In$_3$GdS$_6$ (P2$_1$/m) by r2SCAN meta-GGA → Bader volume averaged over Gd sites 16.3 Å^3, Bader volume averaged over In sites 15.5 Å^3, Bader volume averaged over S sites 26.0 Å^3
CoRh3Bi8 (P1), double counting: fixed, bands: r2scan, kelvin: 600 by r²SCAN+DMFT at 600 K with a fixed double counting → magnetic-ion character at the poorer band edge in DMFT, set to 0 if gapless or if a wide band determines the gap 0.00 %
Cs$_2$PoF$_6$ (P-3m1) by r2SCAN meta-GGA → formation energy relative to the convex hull 0.0 meV/atom, cohesive energy E$_c$ 3.71 eV/atom, density ρ 5.26 g/cm³, formation enthalpy with spin-orbit coupling -2.638 eV/atom
Ga2SeS (R3m), +2% biaxial strain in the (0001) plane by DFT-LDA → m$_e$* 0.12 m_e
B2 IrTi by r2SCAN meta-GGA → Ti local moment 0.22 Bohr magnetons, Ir local moment 0.46 Bohr magnetons
Nb$_3$TeI$_6$Br (P3m1) by r²SCAN+rVV10 → electric field gradient V$_{zz}$ at Br -13.9 ×10²¹ V/m², asymmetry parameter of the electric field gradient at Br 0.00, magnitude of e²qQ/h at the Br site 103 MHz, highest NQR transition frequency for Br 51.7 MHz
YScO$_4$ (Cm) by r2SCAN meta-GGA → elastic constant C$_{11}$ 278 GPa, elastic constant C$_{12}$ 144 GPa, elastic constant C$_{13}$ 119 GPa, elastic constant C$_{22}$ 241 GPa, elastic constant C$_{23}$ 131 GPa, elastic constant C$_{33}$ 243 GPa
GaZn$_3$Y$_3$ (Imm2) by r2SCAN meta-GGA → d$_{NN}$(Zn–Ga) 2.51 Å, shortest Zn–Zn distance 2.56 Å, d$_{NN}$(Y–Zn) 3.03 Å, d$_{NN}$(Y–Ga) 3.05 Å
Y8In2Ga (C2/m) by r2SCAN meta-GGA → interstitial electron count per f.u. 0.19
PtRh$_2$W (I4/mmm) by r2SCAN meta-GGA → L* (CIELAB colour) 84, CIELAB red-green coordinate a* -1, yellowness (b*) -2, chroma (C*$_{ab}$) 2
Fe$_3$K$_4$F$_{12}$ (C2/m) by HSE06 hybrid DFT → high-frequency dielectric constant 2.26, refractive index n 1.50, refractive index anisotropy (Δn) 0.020, R (below E$_g$) 0.040, electronic polarisability 18.8 Å³ per formula unit
Po$_3$Se$_2$S$_4$ (P1) by rVV10 → volume 28.0 Å3/atom
Co$_2$MgSi (P4/mmm), (100) face, top layer half a plane of MgSi, then 2 Co by r2SCAN meta-GGA → specific surface energy 2.20 J/m²
cubic dicalcium stannide by HSE06 + SOC → intrinsic Seebeck coefficient at 600 K with DOS scattering -784 uV/K, intrinsic Seebeck coefficient at 900 K with DOS scattering -526 uV/K
hcp elemental ruthenium (P6$_3$/mmc), -1% [1-100] uniaxial strain by GGA-PBEsol (remark: doubtful: the k-mesh, or the interpolation on it, may be too coarse) → lowest zone-centre optic mode frequency (negative when imaginary) 198.6 1/cm
Mn$_3$Si$_3$O$_{10}$ (C2/c) by r²SCAN+U → elastic constant C$_{46}$ -14.3 GPa
rutile FeF2 (P42/mnm) by r²SCANh → shear modulus (isotropic average) 35.7 GPa, Young's modulus (isotropic average) 96.9 GPa, ν (polycrystalline) 0.357, C$_{11}$ 129 GPa, C$_{12}$ 101 GPa, C$_{13}$ 96.2 GPa; vs expt.: C11 121.1 GPa (298 K), C12 98.7 GPa (at 1.5 K), C13 93.04 GPa (1.5 K)
AlCu$_2$BiSe$_4$ (I-42m), p-type transport by HSE06 + SOC → thermoelectric power at 900 K and a carrier density of 1e+18 cm⁻³ 105 uV/K, thermoelectric power at 900 K and a carrier density of 1e+19 cm⁻³ 184 uV/K, thermoelectric power at 900 K and a carrier density of 1e+20 cm⁻³ 278 uV/K, thermoelectric power at 900 K and a carrier density of 1e+21 cm⁻³ 114 uV/K
TiCrSiN (R3m), (11-20) face, 8.7 Å thick film by GGA-PBEsol → workfunction 3.74 eV
NiCoTiMg (F-43m) by r2SCAN meta-GGA → mean net atomic charge of Mg from Bader analysis 1.57 e, mean net atomic charge of Ti from Bader analysis 1.29 e, mean net atomic charge of Co from Bader analysis -1.31 e, mean net atomic charge of Ni from Bader analysis -1.55 e
Al$_2$CuAgO$_4$ (P-6m2), erbium replacing silver by r²SCAN with HSE06 band edges (remark: further charges may be stable) → ZPL energy for electron capture by the +2 charge state 1.24 eV, relaxation energy for electron capture in charge state +2 0.28 eV, average phonon energy for electron capture in charge state +2 86 meV, lower limit on the Huang–Rhys factor for electron capture by a center of charge +2 3.3, classical activation energy for non-radiative electron capture by a centre of charge +2 0.82 eV, peak emission energy E$_{em}$ for electron capture at charge +2 (if radiative) 0.96 eV
Sn$_3$PtRh$_2$La$_3$ (P-62m) by r2SCAN meta-GGA → compression modulus 101 GPa
Pd$_5$Zr$_4$Mg (P4/mmm) by r2SCAN meta-GGA → resistivity–mean free path product along the worst axis 13.5 ×10⁻¹⁶ Ω m²
Fe$_2$CdCsCl$_8$ (P-1) by r²SCAN+U+rVV10 → μ$_{0M}$ 0.33 T
Ag5Zn (Cm) by r2SCAN meta-GGA → interband contribution to ε$_2$ at 3 eV 1.5, interband contribution to ε$_2$ at 5 eV 3.8
SnSrCs$_2$Cl$_6$ (Fm-3m) by HSE06 hybrid DFT → theoretical E$_{gap}$ 4.39 eV
Y4Rh7Sb6 (Im-3m) by r2SCAN meta-GGA → mean net atomic charge of Y from Bader analysis 1.74 e, mean net atomic charge of Rh from Bader analysis -0.78 e, mean net atomic charge of Sb from Bader analysis -0.25 e
NiBiAgF$_6$ (P-31c) by r²SCAN+U → G-modulus 11.9 GPa, Young's modulus E 32.8 GPa, Poisson's ratio 0.38, density ρ 5.97 g/cm³, bulk modulus 33.9 GPa, universal anisotropy index A^U 1.7
Ga$_2$InSr (Pnma) by r2SCAN meta-GGA → interband contribution to ε$_2$ at 0.5 eV 26, interband contribution to ε$_2$ at 0.75 eV 31, interband contribution to ε$_2$ at 1 eV 26, interband contribution to ε$_2$ at 1.25 eV 25, interband contribution to ε$_2$ at 1.5 eV 27, interband contribution to ε$_2$ at 2 eV 28
DyCe$_2$Rb$_2$S$_6$ (C2/m) by HSE06 hybrid DFT (remark: 4f levels left out) → theoretical E$_{gap}$ 0.00 eV
Ba2MgAgAu (P4/nmm) by r2SCAN meta-GGA → luminous transmittance of a 10 nm thick film 50 %, width of the hyperbolic region 0.00 eV, mean imaginary part of the interband dielectric function from 800 to 2500 nm 33
GaCuNi$_2$ (Pmmn) by r2SCAN meta-GGA → electric field gradient V$_{zz}$ at Ni 0.62 ×10²¹ V/m², asymmetry parameter of the electric field gradient at Ni 0.61, magnitude of e²qQ/h at the Ni site 2.43 MHz, highest NQR transition frequency for Ni 1.29 MHz, electric field gradient V$_{zz}$ at Cu 0.67 ×10²¹ V/m², asymmetry parameter of the electric field gradient at Cu 0.21